Measured properties

## EuGd2BeO5 (P21/c, Z = 4, diffraction)
Experimental results
unit cell volume: 432.2 Å³, or 12.01 Å³ per atom

## C6H4O5N3Cl (P21/c, 76 atoms per cell, 293 K, diffraction)
Experimental results
unit cell volume: 912.3 Å³, or 12.00 Å³ per atom

## H5C4N3O2 (P21/c, Z = 4, 294 K, diffraction)
Experimental results
unit cell volume: 576.5 Å³, or 10.30 Å³ per atom

## TmAl3 (Pm-3m, 4 atoms per cell)
Experimental results
unit cell volume: 73.77 Å³, or 18.44 Å³ per atom

## ScPo (anti-NiAs type, P63/mmc, Z = 2, 298 K)
Experimental results
unit cell volume: 106 Å³, or 26.50 Å³ per atom

## Rh2CoSb (I4/mmm, 8 atoms per cell)
Experimental results
unit cell volume: 115.6 Å³, or 14.44 Å³ per atom

## BaSe (Fm-3m, 8 atoms per cell)
Experimental results
unit cell volume: 287.5 Å³, or 35.94 Å³ per atom

## SF6 (Im-3m, 14 atoms per cell, 190 K, neutron powder diffraction)
Experimental results
unit cell volume: 204.3 Å³, or 14.60 Å³ per atom

## SrLiAs (Pnma, 12 atoms per cell, X-ray diffraction)
Experimental results
unit cell volume: 277.6 Å³, or 23.13 Å³ per atom

## ZrNiSn (F-43m, Z = 4, laboratory powder XRD)
Experimental results
unit cell volume: 227.9 Å³, or 18.99 Å³ per atom

## Gd2CCl (R-3m, hexagonal axes, Z = 3, X-ray powder diffraction)
Experimental results
unit cell volume: 239.5 Å³, or 19.96 Å³ per atom

## NiO (rock salt, Fm-3m, 8 atoms per cell)
Experimental results
unit cell volume: 72.51 Å³, or 9.06 Å³ per atom